DFT results

With r2SCAN+rVV10, we obtain for trigonal La3N2 (space group P-3m1) an energy cost of exfoliation per unit area (ΔE_exf) of 90.3 meV Å⁻², an exfoliation energy of 216 meV atom⁻¹, a single-layer electronic density of states at the Fermi energy of 0.72 per eV per atom, a work function of the layer of 3.64 eV and an overall nucleus-to-nucleus thickness of the 2D sheet of 5.71 Å.

Calculations on trigonal Mo2ScNaO8 (space group P-3m1) with r²SCAN yield a modulus of the scandium nuclear quadrupole coupling e²Qq/h of 8.76 MHz, a maximum scandium nuclear quadrupole resonance (NQR) frequency of 1.88 MHz, a molybdenum electric field gradient (V_zz) of 3.23 ×10²¹ V/m², a Mo quadrupolar asymmetry parameter η_Q of 0.00, a modulus of the molybdenum nuclear quadrupole coupling e²Qq/h of 1.72 MHz and a maximum molybdenum nuclear quadrupole resonance (NQR) frequency of 0.516 MHz.

With r2SCAN+rVV10, we obtain for Ba2ZnThTe5 (space group Cmc21) a zinc electric field gradient (V_zz) of 4.72 ×10²¹ V/m², a Zn quadrupolar asymmetry parameter η_Q of 0.68, a modulus of the zinc nuclear quadrupole coupling e²Qq/h of 13.9 MHz, a maximum zinc nuclear quadrupole resonance (NQR) frequency of 3.89 MHz, a thorium electric field gradient (V_zz) of -13.3 ×10²¹ V/m² and a Th quadrupolar asymmetry parameter η_Q of 0.50.

Calculations on Y4Mg3Sn (space group R-3m) with the bands' velocities (r2SCAN, with PBEsol's spin-orbit correction) yield an ω_p (r2SCAN + SOC correction, if any) of 2.94 eV.

Calculations on NiGaSb (space group F-43m) with r²SCAN yield an atomic volume of 17.6 A^3/atom.

Calculations on triclinic ordered AuSeBr0.75Cl0.25 (space group P1) with r2SCAN+D3(BJ) yield an orientationally averaged effective hole mass (harmonic average) of 1.395 mₑ, a frequency of the highest optical mode at Γ in the computed cell of 321.4 1/cm and a formation energy referenced to the P-1 phases of AuSeCl and AuSeBr of 0.578 meV atom⁻¹.

With r2SCAN+rVV10, we obtain for tetragonal Zr6Ba2PCl17 (space group I4/m) a hull distance of 45 meV atom⁻¹, a crystal binding energy relative to isolated atoms of 4.81 eV/atom and a volumetric mass density of 3.69 g/cm3.

Calculations on orthorhombic Ni4La3Ge2Si2 (space group Immm) with r²SCAN yield an atomic volume of 18.8 A^3/atom.

With HSE06, we obtain for LuTaN2O (space group P4mm) (at 10 GPa) an electron band mass of 0.24 mₑ.

Calculations on tetragonal Pt2SrGeSi (space group P4/nmm) with r²SCAN yield a spectral width of the hyperbolic regime of 0.00 eV and a mean interband ε″ (800–2500 nm) of 35.

Calculations on a neutral vacancy on the Ir sublattice (V_Ir) in tetragonal Sn6Ir4Ba (space group I-42m) (Ir-rich) with r²SCAN yield an unrelaxed defect formation energy of 1.96 eV and a change in net magnetic moment of 0.0 μ_B.

Calculations on triclinic FeS2O6 (space group P-1) (at 300 K) with r2SCAN+U yield a heat capacity at constant volume (C_v) of 1.93 MJ/(m³ K).

With r²SCAN, we obtain for Hf2CrB6 (space group P6/mmm) an Im ε_inter at ħω = 3 eV of 14 and an Im ε_inter at ħω = 5 eV of 9.9.

With r2SCAN+rVV10, we obtain for monoclinic C9H10BrNO (space group Cc) an electron band mass of 3.50 mₑ.

With HSE06, we obtain for Cr3S4-type Ti2FeS4 (space group C2/m) a smallest principal electron effective mass of 0.32 mₑ, a conduction-band effective mass along the heaviest axis of 1.5 mₑ, a density-of-states mass of conduction electrons of 0.51 mₑ, a N_C (300 K) of 9.2e+18 cm⁻³, a hole mass of 0.75 mₑ and a smallest principal hole effective mass of 0.70 mₑ.

With HSE06 + spin-orbit coupling, we obtain for valence-band holes in monoclinic LaAs2P3 (space group P21/m) a thermopower S with 1e+18 carriers/cm³ at room temperature of 55 μV K⁻¹, a thermopower S with 1e+19 carriers/cm³ at room temperature of 222 μV K⁻¹, a thermopower S with 1e+20 carriers/cm³ at room temperature of 124 μV K⁻¹ and a thermopower S with 1e+21 carriers/cm³ at room temperature of 24 μV K⁻¹.

With r²SCAN, we obtain for rhombohedral Al3ZnSc2 (space group R-3m) a G of 73.3 GPa, an E of 174 GPa, a Poisson's coefficient ν of 0.19, a volumetric mass density of 3.72 g/cm3, a B of 93.8 GPa and a universal anisotropy index A^U of 0.02.

Calculations on Sc3CuZn2 (space group Cmmm) with r²SCAN yield a 3d-projected local density of states at the Fermi level per eV per scandium atom of 1.03, a 3d-projected local density of states at the Fermi level per eV per copper atom of 0.11 and a 3d-projected local density of states at the Fermi level per eV per zinc atom of 0.019.

With HSE06, we obtain for a substitutional Se impurity at the As site (Se_As) in triclinic FeSi4As4 (space group P1) (site 1a at 0.16 0.02 0.31) a (+1/0) defect level above the top of the valence band of 1.71 eV and a (+1/0) defect level below the bottom of the conduction band of 0.03 eV.

With r²SCAN, we obtain for Sc2VB6 (space group P6/mmm) an atomic volume of 9.2 A^3/atom.

With r²SCAN, we obtain for rhombohedral GaSc3O6 (space group R-3) a heat capacity per unit mass at constant volume and 298 K of 0.624 J/(g K).

Calculations on BaSO4 (space group Pnma) with r2SCANh yield an atomic volume of 14.4 A^3/atom. Measurements on it find a volume of 14.44 Å³/atom (293 K, diffraction).

Calculations on rhombohedral ZnO (space group R3m) (at 300 K) with r²SCAN yield a cubic force at classical thermal amplitudes (% of harmonic) of 22, a percentage contribution of four-phonon processes to the scattering of heat-carrying phonons of 14 and an off-diagonal contribution to lattice thermal conductivity in percent of 1.

Calculations on tetragonal Pt5Pd3 (space group P4/mmm) with r²SCAN yield a Drude plasma energy ħΩ_p of 6.95 eV, an rms Fermi velocity ⟨v_F²⟩^(1/2) of 4.17 ×10⁵ m/s, a ρ_0λ product of 5.21 ×10⁻¹⁶ Ω m², a lowest free-carrier plasma energy of 6.57 eV, a ħω_p (max) of 7.13 eV and a figure of merit ρλ along the optimal transport axis of 4.90 ×10⁻¹⁶ Ω m².